ferruccite (NaBF4): calculated and measured properties

Density. Experiment gives 2.4 g/cm³ (ferruccite). Calculations give 2.53 g/cm³ with rev-vdW-DF2, 2.7 g/cm³ with r2SCAN+rVV10, 2.524 g/cm³ with GGA-PBEsol, 2.47 g/cm³ with HSE, 2.47 g/cm³ with PBE0, 2.37 g/cm³ with GGA-PBE, 2.65 g/cm³ with r2SCAN0 and 2.62 g/cm³ with r²SCAN.

Volume. Measurements give 12.11 Å³/atom (diffraction). Calculations give 11.57 Å³/atom with PET-MAD-S 1.6 (machine-learned potential), 12.82 Å³/atom with GGA-PBE, 12.85 Å³/atom with AM05, 11.61 Å³/atom with r²SCAN, 12.8 Å³/atom with revTPSS, 12.31 Å³/atom with HSE, 11.44 Å³/atom with r2SCAN-L, 10.77 Å³/atom with DFT-LDA, 11.8 Å³/atom with optB88-vdW, 12.72 Å³/atom with revPBE+D3, 11.57 Å³/atom with r2SCANh, 12.62 Å³/atom with PET-OMat (a learned potential that was trained on PBE), at its own relaxed structure and not DFT's, 11.69 Å³/atom with PBEsol+U and 14.11 Å³/atom with revPBE.

Thermal expansion at 300 K. Experiment gives 84.3 10⁻⁶/K (293 to 513 K, synchrotron powder XRD). Calculations give 84.8 10⁻⁶/K with r2SCAN, fully quasi-harmonic and 48.8 10⁻⁶/K with r2SCAN, quasi-harmonic to first order.

Heat capacity at 300 K. Measurements give 120.3 J/(mol K) (heat capacity, 298 K) and 28.74 cal/(mol K) (heat capacity, 298 K). Calculations give 114.6 J/(K mol NaBF4) with r2SCAN, quasi-harmonic to first order, at constant pressure.

Formation energy. Measurements give -1843.5 kJ/mol, or -3.1844 eV/atom (formation enthalpy, 298 K), -1844.7 kJ/mol, or -3.1865 eV/atom (formation enthalpy, 298 K), -1844 kJ/mol, or -3.185 eV/atom (formation enthalpy) and -1774 kJ/mol, or -3.064 eV/atom (formation enthalpy, single crystal, 298 K). Calculations give -2.931 eV/atom with MACE-MPA-0 (a learned potential that was trained on PBE), at its own relaxed structure and not DFT's, -3.104 eV/atom with optB88-vdW, -2.974 eV/atom with GGA-PBEsol, -2.95 eV/atom with GGA-PBE, -3.037 eV/atom with BEEF-vdW, with its ensemble's spread, -2.896 eV/atom with revPBE+D3, -3.102 eV/atom with HSE, -2.956 eV/atom with PBE+D3(BJ), -3.104 eV/atom with PBE0, -3.188 eV/atom with B3LYP, -3.178 eV/atom with r²SCAN, -3.154 eV/atom with DFT-LDA, -3.274 eV/atom with r2SCAN0 and -3.191 eV/atom with r2SCAN+D3.